{"formula": "Ni₅ZnAl₂", "sg": "Cmmm", "xc": "DFT (PBEsol)", "optical reflectance for 589 nm light [%]": 63.19, "index of refraction n for 589 nm light": 2.174, "absorption index k at 589 nm": 3.681, "index of refraction n for 193 nm light": 1.679, "absorption index k at 193 nm": 2.144}
{"formula": "Sb₄S₅Cl₂", "sg": "Pnma", "xc": "hybrid DFT (HSE06)", "calculated minimum direct band gap [eV]": 2.40}
{"formula": "AuSc₃N₂", "sg": "P6₃/mmc", "xc": "DFT (r2SCAN)", "magnetic moment per atom [Bohr magnetons per atom]": 0.09}
{"formula": "HfSn₂GeO₈", "sg": "Cm", "case": "neutral vacant O site (site 6 of 8), 36-atom cell", "xc": "DFT (PBEsol)", "remark": "doubtful", "calculated width of the largest electronic gap close to E_F [eV]": 1.321}
{"formula": "Y6Ag2S", "sg": "P21/c", "xc": "DFT (r2SCAN)", "saturation magnetic polarisation J_s [T]": 0.078, "spin polarization at E_F [%]": -1}
{"formula": "C₅H₃NO₃S", "sg": "Pna2₁", "xc": "r²SCAN+rVV10", "formation enthalpy [eV atom⁻¹]": -0.12}
{"formula": "NaVNiAs2", "sg": "I-4m2", "xc": "DFT (PBEsol)", "cell volume per atom [A^3/atom]": 17.6}
{"formula": "monoclinic HfO2", "sg": "P21/c", "case": "S on O's site next to interstitial N", "xc": "PBE0", "remark": "S_O–N_i(+1) can rearrange into a lower defect; S_O–N_i(-1) can rearrange into a lower defect; S_O–N_i can rearrange into a lower defect; a level of S_O–N_i may be missing", "(1+/1-) defect level above the top of the valence band [eV]": 3.46}
{"formula": "ε-Fe₂N", "xc": "DFT (r2SCAN)", "formation enthalpy [eV atom⁻¹]": 0.00, "lab value": "Fe2N (phase not stated): formation enthalpy -3.762 kJ/mol (298 K)"}
{"formula": "CaMgSi2P4", "sg": "I-4", "xc": "DFT (r2SCAN)", "in-plane electron effective mass m*_ab [m_e]": 0.59, "conduction-band effective mass along c [m_e]": 0.72}
{"formula": "Hf₆Si₂P", "sg": "P-62m", "xc": "DFT (r2SCAN)", "D(E_F) with spin-orbit interaction [per eV per atom]": 0.22, "E_coh with spin-orbit coupling [eV atom⁻¹]": 6.28}
{"formula": "Sc₂Zr₃Ir₃Cu₂Sn₂Sb₃", "sg": "R3m", "xc": "r²SCANh", "formation enthalpy [eV atom⁻¹]": -0.96}
{"formula": "(001) T2-V₅SiB₂ surface", "case": "Si termination above 2 V", "xc": "DFT (r2SCAN)", "work function φ [eV]": 5.03}
{"formula": "Zn₃BeTe₄", "sg": "I-42m", "case": "at 300 K", "xc": "r²SCAN+rVV10", "κ_L along a in a single 100 nm grain [W/(m·K)]": 5.8, "intragranular κ_lat along the b axis (grain size 100 nm) [W/(m·K)]": 5.8, "intragrain lattice thermal conductivity along c for a grain size of 100 nm [W/(m·K)]": 4.8}
{"formula": "Sr₆PdAg₅", "sg": "Cmmm", "xc": "DFT (r2SCAN)", "CIELAB lightness": 76, "a*": -6, "b* coordinate in CIELAB colour space": 1, "C*": 6}
{"formula": "Ni₃Pt", "sg": "Pmmm", "xc": "DFT (PBEsol)", "bulk resistivity at room temperature [uOhm cm]": 3.6}
{"formula": "SrGeSe₂", "sg": "Pmc2₁", "case": "holes", "xc": "HSE06 + SOC", "thermoelectric power at 900 K and a carrier density of 1e+18 cm⁻³ [μV K⁻¹]": 664, "thermoelectric power at 900 K and a carrier density of 1e+19 cm⁻³ [μV K⁻¹]": 481, "thermoelectric power at 900 K and a carrier density of 1e+20 cm⁻³ [μV K⁻¹]": 292, "thermoelectric power at 900 K and a carrier density of 1e+21 cm⁻³ [μV K⁻¹]": 136}
{"formula": "AuF", "sg": "Pnma", "xc": "r²SCAN+rVV10", "electric field gradient (EFG) V_zz at fluorine nuclei [×10²¹ V/m²]": -12.2, "EFG asymmetry (F)": 0.45}
{"formula": "CaCu₆Al₆", "sg": "C2/m", "xc": "r²SCAN+D3(BJ)-ATM", "N(E) within ~0.4 eV of E_F [states/eV per atom]": 0.263}
{"formula": "Co₅ZnGe₃", "sg": "P6₃/mcm", "xc": "DFT (r2SCAN)", "4p orbital population per Ge atom (occupied states)": 3.2, "centroid of the occupied Ge 4p PDOS (E_F = 0) [eV]": -4.77}
{"formula": "CuPt₂Te₄", "sg": "Cmmm", "xc": "r²SCAN+rVV10", "electric field gradient (EFG) V_zz at copper nuclei [×10²¹ V/m²]": -2.06, "EFG asymmetry (Cu)": 0.21, "absolute value of eQV_zz/h at the copper nucleus [MHz]": 10.9, "highest pure quadrupole resonance frequency of copper [MHz]": 5.51}
{"formula": "Mg₂RuGa₃", "sg": "P6₃/mmc", "xc": "DFT (r2SCAN)", "abs. cross section per particle volume (small sphere in water, 400–700 nm) [μm²/μm³]": 13, "abs. cross section per particle volume (small sphere in water, 700–1350 nm) [μm²/μm³]": 4.8}
{"formula": "InGa2BP4", "sg": "R3m", "case": "+0.5% biaxial strain in the (0001) plane", "xc": "DFT (r2SCAN)", "minimum optical phonon frequency ω_min at the Γ point (imaginary modes negative) [cm⁻¹]": 54.43}
{"formula": "Hf₂TaCo₂", "sg": "Immm", "xc": "DFT (r2SCAN)", "partial DOS of Hf 5d states at E_F per eV and Hf atom": 0.84, "partial DOS of Ta 5d states at E_F per eV and Ta atom": 0.67, "partial DOS of Co 3d states at E_F per eV and Co atom": 0.59}
{"formula": "BaCuAgSb₂", "sg": "P4/nmm", "xc": "r²SCAN+rVV10", "imaginary part of the interband dielectric function at 3 eV": 16, "imaginary part of the interband dielectric function at 5 eV": 6.9}
{"formula": "L12 PdCu₃", "case": "-1% uniaxial strain along [111]", "xc": "DFT (r2SCAN)", "cell volume per atom [A^3/atom]": 12.4, "lab value": "unstrained PdCu3 (Pm-3m): volume 12.56 Å³/atom (diffraction)"}
{"formula": "V₂PdAgS₄", "sg": "P-3m1", "xc": "DFT (PBEsol)", "elastic constant C33 [GPa]": 404.0, "elastic constant C44 [GPa]": 23.30, "Poisson's ratio (Hill)": 0.313, "speed of sound (longitudinal, polycrystalline) [km s⁻¹]": 5.598, "polycrystalline transverse sound velocity [km s⁻¹]": 2.922, "Debye characteristic temperature from elastic data [K]": 388.3}
{"formula": "K₃NpTi₂O₈", "sg": "P-3m1", "xc": "r²SCAN+U", "3d orbital population per Ti atom (occupied states)": 2.1, "occupied Ti 3d band centre relative to the VBM [eV]": -3.07, "2p orbital population per O atom (occupied states)": 4.8, "occupied O 2p band centre relative to the VBM [eV]": -2.70}
{"formula": "Hf₃TaS₆Te₂", "sg": "C2/m", "xc": "r²SCAN+D3(BJ)", "formation enthalpy [eV atom⁻¹]": -1.46}
{"formula": "PuMnRuSi₂", "sg": "I-4m2", "xc": "DFT (r2SCAN)", "Mn–Si nearest-neighbor distance [Å]": 2.42, "Ru–Si nearest-neighbor distance [Å]": 2.42, "Pu–Si nearest-neighbor distance [Å]": 3.07}
{"formula": "Co₂B₂O₅", "sg": "P-1", "xc": "r²SCAN+U shifted to the HSE06 gap", "direct absorption edge (α = 1 μm⁻¹) [eV]": 4.76, "calculated absorption onset energy minus bandgap [eV]": 0.24, "direct absorption edge (α = 10 μm⁻¹) [eV]": 5.94, "α_direct at λ = 589 nm [per μm]": 0.00, "theoretical maximum power conversion efficiency of a 0.5 μm thick solar cell from direct absorption [%]": 0.0}
{"formula": "(102) AgCuHgSiTe₄ surface", "sg": "I-4", "xc": "DFT (r2SCAN)", "surface energy [J m⁻²]": 0.30}